Computed values

Formula	Space group	System	Functional	Remark	Result	expt.
GaCs₃Te₄	Imm2	-	r²SCAN+rVV10	-	wavelength of the reflectance dip 440 nm; reflectivity at the bottom of the spectral dip 15 %	-
Al₅ZnRu₆	Immm	-	r2SCAN	-	R(450 nm) 34 %; R(550 nm) 31 %; R(633 nm) 72 %; R(650 nm) 78 %	-
Cd₂HgS₃	Cc	Cd vacancy (VCd), site at 0.5 0.08 0.5, multiplicity 4, Wyckoff letter a	r²SCAN+rVV10 with HSE06 band edges	further charges may be stable	(4+/2+) charge transition level above the VBM 0.06 eV; (4+/2+) charge transition level below the CBM 1.46 eV; (2+/0) charge transition level above the VBM 0.52 eV; (2+/0) charge transition level below the CBM 1.01 eV; (0/2-) charge transition level above the VBM 0.86 eV; (0/2-) charge transition level below the CBM 0.66 eV	-
Sn₄Au₃	C2/m	-	r2SCAN	-	stiffness coefficient c44 16.1 GPa; stiffness coefficient c55 15.2 GPa; stiffness coefficient c66 13.7 GPa; stiffness coefficient c15 3.5 GPa; stiffness coefficient c25 -2.7 GPa; stiffness coefficient c35 0.8 GPa	-
Sc2RhZn	Pmma	-	r2SCAN	-	number of electrons in occupied 3d states per Sc atom 2.0; Sc 3d-band center vs. E_F (occupied states) -2.10 eV; number of electrons in occupied 4d states per Rh atom 8.4; Rh 4d-band center vs. E_F (occupied states) -2.87 eV; number of electrons in occupied 3d states per Zn atom 9.9; Zn 3d-band center vs. E_F (occupied states) -7.33 eV	-
Nb2FeRuSb2	Pm	-	r2SCAN	-	B/G ratio 2.28; longitudinal wave velocity 5.68 km s⁻¹; v_t 2.99 km s⁻¹; mean acoustic wave velocity 3.34 km s⁻¹; Debye temperature 377 K; amorphous limit of the lattice thermal conductivity 0.93 W m⁻¹ K⁻¹	-
C₉H₁₄Cl₂OTi	P2₁	-	r²SCAN+rVV10	-	electric field gradient V_zz at Ti -4.29 ×10²¹ V/m²; EFG asymmetry parameter η at the Ti site 0.78; Ti quadrupolar coupling constant C_Q (absolute value) 25.6 MHz; highest Ti NQR frequency 5.13 MHz; electric field gradient V_zz at O -17.7 ×10²¹ V/m²; EFG asymmetry parameter η at the O site 0.78	-
RuCaSrO₄	I4mm	-	r2SCAN	-	Curie-Weiss temperature θ_CW 311 K	-
Sn₆SiO₈	P6₃mc	-	r²SCAN shifted to the HSE06 gap	-	calculated onset–gap separation (E_onset − E_gap) 0.11 eV; photon energy hν at the 10 per micron onset of direct absorption 3.22 eV; direct-transition absorption coefficient α(589 nm) 0.00 per μm; theoretical maximum power conversion efficiency of a 0.5 μm thick solar cell from direct absorption 9.0 %	-
L12 Pt₃Fe	Pm3̄m	uniaxial [110] strain of +1.5%	PBEsol	not the ground state; without LO-TO splitting	highest phonon wavenumber at q = 0 (without LO–TO splitting) 193 cm^-1	-
ScBiO3	Cc	-	AM05	-	calculated energy band gap 2.69 eV	-
ScAuBaS₃	P2₁/m	-	r2SCAN	-	electron DOS mass m_de 0.99 m0; electron effective density of states (Nc) at room temperature 2.5e+19 cm^-3; E_CB2 − E_CB1 0.47 eV; valence-band hole effective mass 0.74 m0; hole DOS mass m_dh 1.1 m0; N_v at room temperature 3e+19 cm^-3	-
Zr4NiP	P4/mcc	neutral Ni vacancy, Ni-rich	r2SCAN	-	unrelaxed E_form 2.14 eV; change in total magnetic moment 0.0 Bohr magnetons	-
Ra2MgPuO6	Fm-3m	-	r²SCAN+U	-	average volume per atom 15.2 Å³/atom	-
Ta₄Ca₅O₁₅	P3̄m1	negative charge carriers (e⁻)	HSE06 + SOC	-	absolute Seebeck coefficient S(T = 600 K) at doping level N = 1e+18 cm⁻³ -659 μV K⁻¹; absolute Seebeck coefficient S(T = 600 K) at doping level N = 1e+19 cm⁻³ -462 μV K⁻¹; absolute Seebeck coefficient S(T = 600 K) at doping level N = 1e+20 cm⁻³ -276 μV K⁻¹; absolute Seebeck coefficient S(T = 600 K) at doping level N = 1e+21 cm⁻³ -124 μV K⁻¹	-
HgRb₆Se₄(101̄0) surface	P6₃mc	2 Rb termination above Se, from the bulk band edges	HSE06	-	surface electron affinity χ 1.57 eV	-
CsTlCuCl4	P21/m	-	r²SCAN+U+rVV10	-	energy above hull (E_hull) 37 meV per atom; ρ_calc 4.43 g/cc; formation energy per atom including spin-orbit coupling -1.288 eV/atom	-
Zr6PdIn	I4/mmm	(100) surface, 6.6 Å film	WC	doubtful: it includes the strain energy of another functional's geometry	surface formation energy 1.80 J m⁻²	-
Sn₃Sb₂SeI₄	R3m	-	r2SCAN	-	clamped-ion permittivity ε_∞ computed with the r2SCAN functional 10.15	-
Pd₂LaSrP₂	P6₃/mmc	-	r2SCAN	-	absorptive part ε_2 of the interband dielectric function averaged from 800 to 2500 nm 11	-
AlLuB₂O₆	C2/c	-	r2SCAN	-	formation energy -3.12 eV/atom	-
Ag₃MgBa₂Sb₄	P4̄m2	-	r²SCAN+rVV10	-	average QTAIM atomic volume of Ba 28.2 Å³; average QTAIM atomic volume of Mg 7.6 Å³; average QTAIM atomic volume of Ag 23.0 Å³; average QTAIM atomic volume of Sb 35.1 Å³	-
amorphous Ge₁₀Se₈₀Te₁₀	-	-	r²SCAN+rVV10	a learned potential made the glass	c_v (harmonic, 500 K) 0.295 J/(g K); c_v (harmonic, 600 K) 0.296 J/(g K)	-
Sr₃InB₃O₉	R3̄	-	r2SCAN	-	energy above hull (E_hull) 0.0 meV per atom; energy of cohesion 6.11 eV/atom; ρ_calc 4.67 g/cc	-
La6UO12	R-3	+1.5% biaxial strain in the (0001) plane	r2SCAN	-	lowest zone-center optical phonon frequency (negative if imaginary) 84.55 cm^-1; average ε_∞ 4.282; direction-averaged n(0) 2.069; refractive index difference n_e − n_o -0.043	-
ZrCu2Al2	I4/mmm	-	r2SCAN	-	Cu quadrupolar coupling constant C_Q (absolute value) 2.33 MHz; highest Cu NQR frequency 1.16 MHz; electric field gradient V_zz at Al -0.81 ×10²¹ V/m²; EFG asymmetry parameter η at the Al site 0.00; Al quadrupolar coupling constant C_Q (absolute value) 2.86 MHz; highest Al NQR frequency 0.858 MHz	-
Na₂Se₂	P6₃/mmc	-	r²SCAN+rVV10	-	formation energy -0.99 eV/atom	formation enthalpy -193.9 kJ/mol for NaSe (reaction calorimetry in liquid ammonia)
FeRbF₆	R3̄m	using the RbRuF₆ cell parameters	PBEsol	-	lowest zone-center optical phonon frequency (negative if imaginary) 11.51 cm^-1	-
AlMg₂AgSe₄	I4̄2m	-	r2SCAN	-	calculated E_g (direct) 2.46 eV	-
ZrTe₅	Cm	-	HSE06 + SOC	-	σ_3/τ (undoped, 300 K) 0.0012 ×10¹⁸ per Ω m s; σ_3/τ (undoped, 600 K) 0.047 ×10¹⁸ per Ω m s; σ_3/τ (undoped, 900 K) 0.22 ×10¹⁸ per Ω m s	-
perovskite NiCaH₃	-	-	r²SCAN, from the optical spectrum	-	free-carrier plasma frequency ω_p 5.34 eV	-
HgAg₂SiSe₂Te₂	Fmm2	-	LDA	-	DOS near E_F (about ±0.4 eV) 0.147 states/eV per atom	-